First-principles data

In4AlP5 (I-4m2), (100) surface, 8.2 Å film; MGGAC; theoretical direct gap E_g,dir: 2.350 eV [expt.: Al0.2In0.8P (P63mc): band gap 1.8 eV (nanostructure, 300 K, broad cathodoluminescence peak assigned to the shell)]
Ti3Pd4Al2 (C2/m, No. 12); r²SCAN; stiffness matrix element C44: 46.5 GPa; stiffness matrix element C55: 37.9 GPa; stiffness matrix element C66: 75.8 GPa; stiffness matrix element C15: 40.1 GPa; stiffness matrix element C25: -26.4 GPa; stiffness matrix element C35: -15.4 GPa
Na2TbPuTe4 (P2/m); HSE06 (remark: 4f levels left out); theoretical direct gap E_g^dir: 1.75 eV
beta-ZnP2, substitutional N on the P site, Wyckoff position 4e (0.08, 0.74, 0.89), at the chemical potential limit most favorable to the defect; r2SCAN with HSE06 band edges; defect formation energy at mid-gap: 1.33 eV
Sc2MnPdC (P4/mmm, No. 123); r²SCAN; absorptive part ε_2 of the interband dielectric function averaged from 800 to 2500 nm: 26
InSn4Te5 (Immm); r2SCAN+rVV10; ratio of absorption cross-section to particle volume for a small sphere suspended in water at wavelengths of 400 to 700 nm: 9.0 μm²/μm³; ratio of absorption cross-section to particle volume for a small sphere suspended in water at wavelengths of 700 to 1350 nm: 2.0 μm²/μm³
C4H8CdF4MoN2O4 (P3221, No. 154); r2SCAN+rVV10; K_0: 26 GPa
wurtzite CdS, [0001], [1-100] shear strain component = +0.75%; r²SCAN; min. optical phonon freq. at Γ (imag. as negative): 42.01 cm^-1; mean phonon thermal conductivity κ_ph at a temperature of 300 K: 13.52 W/mK; phonon thermal conductivity perpendicular to the c-axis at room temperature: 13.32 W/mK; c-axis lattice thermal conductivity at room temperature: 13.92 W/mK; average lattice thermal conductivity of the isotopically pure crystal at room temperature: 14.19 W/mK [expt.: unstrained CdS (P63mc): thermal conductivity 20 W/(m K) (300 K, approximate); unstrained CdS (greenockite, P63mc): thermal conductivity 14 W/(m K) (in the basal plane); unstrained CdS (wurtzite, P63mc): thermal conductivity 20 W/(m K) (along c)]
Zr2SbP (P63/mmc, No. 194); r²SCAN; plasma frequency along the a axis: 2.6 eV; plasma frequency ω_p along c: 2.3 eV
rock-salt ScSb (Fm-3m); PBEsol; density ρ: 5.67 g/cm3; energy relative to competing phases: -122 meV atom⁻¹; density of states at the Fermi level: 0.19 per eV per atom
Ba2HfTe4 (Pbam, No. 55), temperature: 900, bands: hse06, carriers: electrons, doping: 19; AMSET without the carriers' screening of phonons (r2SCAN's bands fitted to HSE06's, with spin-orbit coupling); AMSET thermopower at n = 10¹⁹ cm⁻³ and T = 900 K: -432 μV/K; maximum n-type power factor at 900 K (AMSET): 5.6 μW/(cm K²); AMSET power factor at 900 K and optimal electron doping along the most favourable axis: 16.8 μW/(cm K²); AMSET peak σS² along the most favourable axis divided by σS² along the least favourable axis at equal n-type doping and 900 K: 229.3; maximum figure of merit zT under electron doping at 900 K using an assumed lattice thermal conductivity: 0.40
L12-ordered Mn3Ir; LAK; formation enthalpy: -0.37 eV/atom
wurtzite-derived Mg2PN3; r²SCAN; largest thickness-shear coupling k²: 24.0 %; highest transverse thin-film piezoelectric coefficient e_31,f: 2.29 C/m2; highest figure of merit for piezoelectric energy harvesting: 35.9 GPa
Ti2PdGe2 (C2/m, No. 12); r²SCAN; average Bader charge of Ti: 1.33 e; average Bader charge of Pd: -0.89 e; average Bader charge of Ge: -0.88 e
CdAsP (I212121), As vacancy, in the growth that favours it most; r2SCAN with HSE06 band edges; defect formation energy at mid-gap: 1.37 eV
CaRhIn2 (Cmcm); r²SCAN; reflectivity (450 nm): 45 %; reflectivity (550 nm): 48 %; reflectivity (633 nm): 56 %; reflectivity (650 nm): 57 %
Sb4As3 (R-3m, No. 166); r2SCAN+rVV10; imaginary part of the interband dielectric function at 3 eV: 18; imaginary part of the interband dielectric function at 5 eV: 5.9
Mg2VF6 (P42/mnm, No. 136); HSE06; theoretical direct gap E_g^dir: 3.89 eV
Tb4Rh7Sb6 (Im-3m, No. 229); r2SCAN+rVV10; K_0: 138 GPa
film of InS (100) (Pnnm) on TmOI (001) (P4/nmm); r2SCAN+rVV10; separation work: 0.12 J m⁻²; d_min (film–substrate): 3.69 Å; interfacial dipole shift: 0.03 eV
Sc3PdSi3 (C2/m, No. 12); r²SCAN; stiffness matrix element C11: 204 GPa; stiffness matrix element C12: 85.7 GPa; stiffness matrix element C13: 65.4 GPa; stiffness matrix element C22: 196 GPa; stiffness matrix element C23: 72.0 GPa; stiffness matrix element C33: 212 GPa
Na2CaCuF6 (P21/c); r2SCAN+U; μ_0M_s: 0.091 T
La2Cu0.75Pd0.25O4 (I4/mmm, No. 139), statistically disordered mixed crystal; r²SCAN; formation enthalpy: -2.86 eV/atom
Sr4AlNbO8 (P21/c), (100) surface, ending in Sr over O, from the bulk band edges; HSE06; conduction band minimum below the vacuum level: -0.46 eV
chalcostibite CuSbS2, +3.6% strain along the [100] axis, no transverse cell relaxation; r²SCAN (remark: without LO-TO splitting); highest optical phonon frequency at Γ: 331 cm^-1 [expt.: CuSbS2 (orthorhombic chalcostibite, Pnma): highest zone-centre phonon 332 cm⁻¹ (film, Raman spectroscopy)]
Be3Zn3S4Te2 (P3m1); PBEsol; orientationally averaged effective hole mass (harmonic average): 0.357 m_e; polycrystalline shear modulus in the Voigt-Reuss-Hill approximation: 39.32 GPa; E_Hill: 100.0 GPa; elastic tensor component C11: 127.8 GPa; elastic tensor component C12: 49.99 GPa
YbZn2As2 (P-3m1); r²SCAN; lightness (L*): 66; a*: 0.00; b*: -9; CIELAB chroma: 9
Fe3Pt (Pm-3n, No. 223); r²SCAN; μ_0M_s: 2.06 T; spin polarization P at the Fermi energy: -50 % [expt.: Fe0.75Pt0.25 (Pm-3m): saturation moment per atom 2.15 μB]
BaSrZn4 (Immm, No. 71), neutral Sr vacancy, at the Sr-rich extreme; r²SCAN; energy of formation: 2.59 eV
GaAl2N3 (Cmc21), on the lattice of InAl2N3; DSH; theoretical energy band gap: 4.38 eV [expt.: GaAl2N3 (alloy, P63mc): band gap 4.87 eV (film, optical transmittance and reflectance)]
Ba3Pb2(BO3)3Cl (C2221, No. 20); r²SCAN; powder SHG coefficient: 0.81 pm/V; maximum second-order NLO coefficient d for co-polarized fundamental and SH waves: 1.10 pm/V; Miller's ratio: 0.048 pm/V
SrRh2Ge2 (I4/mmm); r2SCAN with spin–orbit coupling (remark: The undoped crystal's own electrons and holes change the coefficient by 10 μV/K or more up to 10²¹ per cm³ at 300 K, up to 10²¹ at 600 K and up to 10²¹ at 900 K, and the second set's often at heavier doping and lower temperature too. Those values, of which some even have their sign reversed, hang on the overlap, and on giving electrons and holes the same relaxation time); Seebeck coefficient S_a of the undoped material at room temperature: -4 μV/K; Seebeck coefficient S_a of the undoped material at 600 K: -7 μV/K; Seebeck coefficient S_a of the undoped material at 900 K: -8 μV/K; thermoelectric power of the undoped crystal parallel to the c axis at room temperature: 2 μV/K; thermoelectric power of the undoped crystal parallel to the c axis at 600 K: 4 μV/K; thermoelectric power of the undoped crystal parallel to the c axis at 900 K: 5 μV/K